compound, source, formation enthalpy [kJ/mol]
"LuNi (Pnma, powder)", experimental, -95
"BaMg(CO3)2 (R-3c, 298.15 K)", experimental, -2350
"LaNi4.5Al0.5 (P6/mmm, 298.15 K)", experimental, -192
"LiMnO2 (Pmmn, powder, 300 K)", experimental, -839
"AgO (P21/c, at 298 K)", experimental, -12
"ScRu (Pm-3m, by direct synthesis calorimetry)", experimental, -89
"UO2 (Fm-3m, 298 K)", experimental, -1080
"FeF2 (P42/mnm, powder, 298.15 K)", experimental, -715
CaH4Cl2O2 (Pbcn), experimental, -1400